| crystal | space group | case | theory | remark | result | experimental value |
|---|---|---|---|---|---|---|
| Cu2O | Pn-3m | Zn-Zn pair (Zn_Cu–Zn_Cu) | HSE06 | the host may rearrange around Zn_Cu–Zn_Cu(-1); shallow levels aren't counted | most negative stable charge state -1 e | - |
| Sr6N2Te3 | I4/mmm | - | HSE06 | - | computed E_gap 1.63 eV | - |
| La3Si2O8Cl | C2/c | at 600 K | r²SCAN | - | cubic anharmonic force as a percentage of the harmonic force at classical thermal displacements 20; percentage share of four-phonon interactions in the scattering of heat-conducting phonons 23; wave-like tunneling share of κL in percent 51 | - |
| YAlSe3 | Pm | - | r²SCAN+rVV10 | - | average second-order on-site IFC of Y atoms 129 N/m; average second-order on-site IFC of Al atoms 172 N/m; average second-order on-site IFC of Se atoms 119 N/m | - |
| Ba3Ag2Zn2P4 | P-3m1 | - | r²SCAN+rVV10 | - | g(EF) 0.030 per eV per atom | - |
| Hf2WIn | P4/mmm | - | PBEsol | - | C13 110.6 GPa; C33 162.1 GPa; C44 85.37 GPa; direction-averaged Drude plasma frequency 4.112 eV; intraband plasma frequency ωp (E ∥ ab) 4.338 eV; Drude plasma energy ħω_p along the c axis 3.615 eV | - |
| NaCl-type BaS | - | +1.6% biaxial strain in the (111) plane | PBEsol | without LO-TO splitting | highest phonon wavenumber at q = 0 (without LO–TO splitting) 142 1/cm | unstrained BaS (Fm-3m): highest zone-centre phonon 150 cm⁻¹ (infrared reflection TO mode) |
| Cu2HgGeSe3S | Cm | - | r²SCAN | - | rms vibrational amplitude of copper along a single axis at T = 298 K 0.138 angstrom; rms vibrational amplitude of mercury along a single axis at T = 298 K 0.153 angstrom; rms vibrational amplitude of germanium along a single axis at T = 298 K 0.097 angstrom; rms vibrational amplitude of selenium along a single axis at T = 298 K 0.107 angstrom; rms vibrational amplitude of sulfur along a single axis at T = 298 K 0.107 angstrom | - |
| KLiBi2F8 | P-1 | - | r²SCAN | - | K 3p PDOS per atom integrated over occupied states 6.0; potassium 3p band centre (filled states only, valence band top at zero) -9.84 eV; Bi 6s PDOS per atom integrated over occupied states 1.9; bismuth 6s band centre (filled states only, valence band top at zero) -7.03 eV; Bi 6p PDOS per atom integrated over occupied states 1.0; bismuth 6p band centre (filled states only, valence band top at zero) -3.76 eV | - |
| cubic ye'elimite (Ca4Al6O12(SO4)) | - | - | r²SCAN + SOC | - | valence-band spin-splitting energy 0.00 meV; CB spin splitting 0.00 meV | - |
| Y3NbO7 | P-1 | mobile holes (h⁺) | r²SCAN + SOC | - | thermopower S with 1e+18 carriers/cm³ at 600 K 784 μV K⁻¹; thermopower S with 1e+19 carriers/cm³ at 600 K 586 μV K⁻¹; thermopower S with 1e+20 carriers/cm³ at 600 K 388 μV K⁻¹; thermopower S with 1e+21 carriers/cm³ at 600 K 197 μV K⁻¹ | - |
| NiTeO3 | Pnma | (100) face | r²SCAN | - | surface energy γ 0.57 J m⁻² | - |
| CaSi2 on Ge(111) | - | - | r²SCAN with HSE06 band edges | - | n-type SBH 0.558 eV; p-type SBH 0.0945 eV | - |
| C8H8BiCl3N4 | P-1 | - | r²SCAN+rVV10 | - | G-modulus 6.1 GPa; Young's modulus 16.1 GPa; Poisson's ratio ν 0.33; mass per unit volume 2.56 g cm⁻³; bulk modulus 14.2 GPa; universal elastic anisotropy (AU) 3.4 | - |
| Ag2Ga2Se3S | C2 | - | HSE06 + SOC | - | intrinsic carrier concentration at 900 K 1.2e+15 cm^-3 | - |
| Ge2O3(SO4) | Pmn21 | - | r²SCAN+rVV10 | - | b-axis hole mass mh,b 16 m_0; hole effective mass along the c axis 17 m_0; mh* (∥ a) 45 m_0 | - |
| ordered BeSn0.5Ge0.5P2 | I-4 | - | G0W0 with spin-orbit coupling | - | computed E_gap 1.78 eV | - |
| BaLa2O4 | Cmcm | P incorporated on the O sublattice (P_O) (next to 2 Ba and 2 La), 6.25% P | r²SCAN | - | cell length a 3.618 angstrom; unit-cell edge length b 12.17 angstrom; cell length c 12.27 angstrom; mean dopant-site bond length (CN = 4) 2.979 angstrom; ΔV_atom/V_atom 4.850 % | - |
| CH3F2NOS | P-1 | -1% biaxial strain in the (100) plane | r²SCAN+D4 | - | energy relative to the unstrained structure 0.121 meV per atom; average of the two in-plane principal stresses (tension taken as positive) -0.172 GPa | - |
| InGaO3 (11-20) grown on Sr2In2O5 (100) | - | - | r²SCAN+rVV10 | - | shortest interfacial contact distance 1.80 angstrom | - |
| Sb2Te3 | C2/m | - | r²SCAN+rVV10 | - | energy separation ΔE to the next valence band 0.41 eV | - |
| BaSi2O5 | Pnma | O vacancy, site 8d at 0.09 0.04 0.76 | DD-RSH-CAM | further charges may be stable | transition level (2+/0) above Ev 5.35 eV; transition level (2+/0) below Ec 3.79 eV | - |
| MnAu3(BrO3)6 | P-1 | - | r²SCAN | - | G-modulus 12 GPa; Young's modulus 28 GPa | - |
| Ba3AlO | Pm-3m | - | r²SCAN | - | incompressibility 35 GPa | - |
| BaHgMnCl4 | P21/m | - | r²SCAN+U+rVV10 | - | ⟨q_Bader⟩(Ba) 1.61 e; ⟨q_Bader⟩(Hg) 0.02 e; ⟨q_Bader⟩(Mn) 1.37 e; ⟨q_Bader⟩(Cl) -0.75 e | - |
| ordered LaBr2I0.5Cl0.5 | Amm2 | +1.2% shear strain between [010] and [100] | PBEsol | - | lowest optical phonon frequency at Γ (imaginary shown as negative) 49.27 1/cm; ε∞ (isotropic average) 4.419; n∞ (orientational average) 2.102 | - |
| MgTi2Zr | P4mm | - | WC | - | ΔEf 0.03 eV/atom | - |
| TmAcWO6 | P312 | H at an interstitial site (H_i) | r²SCAN with HSE06 band edges | - | ZPL energy for hole capture by the 0 charge state 3.58 eV; reorganization energy for hole capture by the q = 0 defect 1.05 eV; mean phonon energy of the q → q + 1 hole-capture transition with q = 0 75 meV; lower bound on the Huang–Rhys factor S for hole capture in charge state 0 14.0; classical activation barrier to radiationless hole capture at a centre of charge 0 1.53 eV; luminescence band maximum for radiative capture of a hole by the defect with charge 0 2.53 eV | - |
| Ag(C4H4N2)(NO2) | C2/c | electrons | HSE06 + SOC | - | thermopower S with 1e+18 carriers/cm³ at 300 K -537 μV K⁻¹; thermopower S with 1e+19 carriers/cm³ at 300 K -340 μV K⁻¹; thermopower S with 1e+20 carriers/cm³ at 300 K -161 μV K⁻¹; thermopower S with 1e+21 carriers/cm³ at 300 K -72 μV K⁻¹ | - |
| Cs2NaLaF6 | I4/m | - | HSE06 | - | computed E_gap 8.82 eV | - |
| NbZnIn2 | P4/mmm | - | PBEsol+DMFT | - | max. long-lived d moment (PM state) 0.284 μB; largest instantaneous d-shell moment m_inst 1.791 μB; quasiparticle mass renormalization 1.169 | - |
| Ba3VSe5 | P-3c1 | - | r²SCAN+rVV10 | - | G-modulus 24 GPa; Young's modulus 61 GPa | - |